Simulation summary

We ran PBEsol on ZrMnRh2 in P4/mmm, No. 123 and found that its volume is 15.2 A^3/atom.

We ran r²SCAN+rVV10 on sodium tribromide (NaBr3) in Pnma, No. 62 and found that its volume is 31.4 A^3/atom.

We ran SevenNet-l3i5 (machine-learned potential) on Fe2BiSbO8 in Immm, No. 71 (remark: not the ground state) and found that its volume is 12.1 A^3/atom.

We ran r²SCAN+rVV10 on SeBr3Cl in Pmn21, No. 31 and found that its volume is 31.6 A^3/atom.

Experiment gives ZrO2 (P21/c) a volume of 11.70 Å³/atom (diffraction). When zirconia (ZrO2) in P3121, No. 152 is calculated with rigid-ion Morse (force field), the volume is 27.8 A^3/atom.

When PdAg3 in Pm-3m, No. 221 is calculated with PET-OMAD-S (machine-learned potential), the volume is 16.0 A^3/atom.

When Fe5Pt4Pd in Pmmm, No. 47 (under 12 GPa) is calculated with SevenNet-0 (machine-learned potential), the volume is 13.0 A^3/atom.

We ran r²SCAN on Ba3Au2Ge4 in C2/m and found that its volume is 28.2 A^3/atom.